Computed values

formula & space group & system & theory & mean atomic volume [Å^3/atom] & measured \\
\hline
monoclinic H12O3Cd3Cl4I6F2 & Cm & - & r2SCAN & 20.8 & - \\
hexagonal RbMgF3 & P63/mmc & - & r2SCAN & 13.9 & - \\
monoclinic ZrNi2Ge & P2_1/c & - & r2SCAN & 14.3 & - \\
orthorhombic In10NiS10 & Pbam & - & r2SCAN & 23.8 & - \\
tetragonal SiB2O5 & I4_1/a & - & r2SCAN+rVV10 & 12.1 & - \\
rhombohedral MoHfC2 & R-3m & - & r2SCAN & 11.3 & - \\
trigonal Fe2MgSr3O9 & P-3m1 & ε_biax = -1.5% in the (0001) plane & MACE-MPA-0 (machine-learned potential) & 11.9 & - \\
monoclinic InLiTeSe & Cc & - & r2SCAN+rVV10 & 29.1 & - \\
monoclinic In2TlCsI4 & P2/m & under uniaxial strain of +0.5% in the [010] direction & PBEsol & 43.8 & - \\
C8H8N6O3 & P-1 & - & r2SCAN+rVV10 & 9.2 & - \\
AgSnSb & F-43m & - & HSE06 & 26.3 & - \\
orthorhombic nickel monophosphide (NiP) & Pbca & - & r2SCAN & 12.5 & volume 12.72 Å³/atom (diffraction) \\